{"compound": "monoclinic magnesium aluminum bromide (MgAl₂Br₈)", "space_group": "C2/c", "method": "r2SCAN+rVV10", "magnitude of the Al quadrupole coupling constant [MHz]": 5.13, "maximum aluminum nuclear quadrupole resonance (NQR) frequency [MHz]": 1.50}
{"compound": "monoclinic N1 O5 Pu3", "space_group": "C2/c", "method": "r2SCAN+U", "DOS(EF) [per eV per atom]": 0.031}
{"compound": "tetragonal intermetallic BaMgAu₂Al", "space_group": "I-4m2", "method": "DFT-r2SCAN", "incompressibility [GPa]": 53}
{"compound": "CaMg3SiN4", "space_group": "I41/a", "system": "Mn on Mg's site, site 16f at 0.02 0.09 0.06", "method": "r2SCAN with HSE06 band edges", "zero-phonon line (ZPL) for electron capture at q = +1 [eV]": 2.14, "reorganization energy for electron capture by the q = +1 defect [eV]": 0.87, "mean energy of the phonons coupled to electron capture by a center of charge +1 [meV]": 78, "S (Huang–Rhys, lower bound) for e⁻ capture at q = +1": 11.2, "Eem (radiative e⁻ capture, initial charge +1) [eV]": 1.27}
{"compound": "LaAgOS", "space_group": "P4bm", "method": "DFT-r2SCAN", "spontaneous polarization Ps [μC/cm²]": 6.0, "upper-bound estimate of the polarization reversal barrier Eb [meV atom⁻¹]": 3.6, "upper bound on the polar well depth [meV atom⁻¹]": 0.4, "ideal polarisation reversal field (upper limit) [MV/cm]": 16.3, "nonpolar reference energy per atom above the polar state [meV atom⁻¹]": 0.4}
{"compound": "tetragonal intermetallic IrPdAl₂", "space_group": "P4/mmm", "method": "DFT-r2SCAN", "bare intraband plasma frequency ħω_p [eV]": 6.19, "minimum unscreened plasma energy over polarizations [eV]": 5.46, "lowest plasmon energy [eV]": 20.42, "localised surface plasmon Q factor (−ε1/ε2) for 633 nm light": 0.09, "opaque-surface solar absorptance α_sol [%]": 42, "luminous transmittance T_lum for a 10 nm thin film [%]": 39}
{"compound": "triclinic C₇H₃ClN₂O₂", "space_group": "P-1", "system": "under 1.5 GPa", "method": "r2SCAN+D3(BJ)-ATM", "cell volume per atom [A^3/atom]": 11.1, "measured": "C7H3ClN2O2 (P-1) at ambient pressure: volume 12.91 Å³/atom (294 K, diffraction)"}
{"compound": "orthorhombic S2 Sc2 Te1", "space_group": "Immm", "system": "Agᵢ center", "method": "a hydrogen-like model (on r2SCAN+rVV10's band mass)", "remark": "a hydrogen-like estimate", "donor level below the CBM [eV]": 0.03, "energy separation between the deepest defect level and the nearest band edge [eV]": 0.03}